{"compound": "CdMg2Se4Te2Zn3", "space_group": "P1", "method": "sX-LDA", "remark": "doubtful: it includes the strain energy of another functional's geometry", "E_mix (ref. MgZn2Se2Te and MgCd2Se2Te, both Cm) [meV atom⁻¹]": 0.676}
{"compound": "HoFeB", "space_group": "P4/nmm", "method": "r2SCAN+rVV10", "formation energy from the elements [eV/atom]": -0.3}
{"compound": "Cl6MgSn", "space_group": "P312", "method": "GGA-PBEsol", "formation energy from the elements [eV/atom]": -1.3}
{"compound": "Ag2S4SnSr", "space_group": "I222", "system": "-2.4% strain along the [010] axis, no transverse cell relaxation", "method": "BLYP", "E_strain [meV atom⁻¹]": 0.922, "uniaxial tensile stress (negative in compression) [GPa]": -0.473}
{"compound": "La3N5Se2Ta2", "space_group": "I4/mmm", "method": "HSE06", "calculated band gap [eV]": 0.9}
{"compound": "Ag3Bi4O12", "space_group": "Im-3", "method": "r²SCAN", "magnetic moment [Bohr magnetons per atom]": 0.0}
{"compound": "Br2ClK3", "space_group": "P-3m1", "method": "HSE06", "calculated Eg^dir [eV]": 5.78, "calculated band gap including spin-orbit coupling [eV]": 5.62, "calculated direct band gap with SOC [eV]": 5.62}
{"compound": "CrUSe3", "space_group": "Pnma", "method": "r²SCAN", "DOS-weighted average of E − EF over occupied Se 4p states [eV]": -3.45}
{"compound": "HfGeO4", "space_group": "I41/a", "system": "-1.2% biaxial strain in the (001) plane", "method": "GGA-PBEsol", "mean atomic volume [Å³/atom]": 10, "observed": "unstrained HfGeO4 (I41/a): volume 10.34 Å³/atom (diffraction)"}
{"compound": "F6KRhZn", "space_group": "Imma", "method": "r2SCAN shifted to the HSE06 gap", "absorption threshold for vertical transitions at α = 1 μm⁻¹ [eV]": 3.96, "calculated excess of the optical onset over the energy gap [eV]": 0.27, "absorption threshold for vertical transitions at α = 10 μm⁻¹ [eV]": 4.32, "optical absorption coefficient for vertical transitions at a wavelength of 589 nm [per μm]": 0.00, "ideal solar cell efficiency η (thickness L = 0.5 μm, direct absorption) [%]": 0.0}
{"compound": "Sc4SiPTe2", "space_group": "P2/m", "method": "r²SCAN", "elastic stiffness constant C46 [GPa]": 15.1}
{"compound": "CuS4Y5", "space_group": "C2/m", "method": "r²SCAN", "remark": "metallic, and in good metals electrons carry most of the heat", "ratio of bulk modulus to shear modulus": 1.68, "speed of sound (longitudinal) [km s⁻¹]": 5.62, "transverse sound velocity [km s⁻¹]": 3.23, "average speed of sound [km s⁻¹]": 3.59, "characteristic Debye temperature Θ [K]": 384, "amorphous limit of the lattice thermal conductivity [W/(m·K)]": 0.87}